r²SCANh gives cadmium orthosilicate (space group Fddd) a calculated band gap of 3.05 eV.
PBE0-1/3 gives GaTlFr2Cl6 (space group Fm-3m) a calculated band gap of 4.89 eV.
rVV10 predicts that SnGe7As8Se8 (space group P2) has a calculated band gap of 1.02 eV.
HSE06 gives Al3Cu2 (space group P-3m1) (+2% strain applied along the [11-20] axis) a calculated band gap of 0.00 eV.
GW (G₀W₀@r²SCAN) predicts that magnesium tantalate (space group P321) has a calculated band gap of 5.51 eV. Experimentally, MgTa2O6 (P42/mnm) has an optical gap of 4.28 eV (at an unstated temperature, from the absorption edge in transmission, on a single crystal).
MVS predicts that KLiCdSe2 (space group I-4m2) (on the lattice of KLiMgSe2) has a calculated band gap of 2.75 eV.
HSE06 predicts that MgCa2BaCl8 (space group P2/m) has a calculated band gap of 6.32 eV.
HSE06 gives SnAu (space group P2_1/m) a calculated band gap of 0.00 eV. In experiments on SnAu (B8_1, P63/mmc), the band gap is 0 eV (a metal, no gap).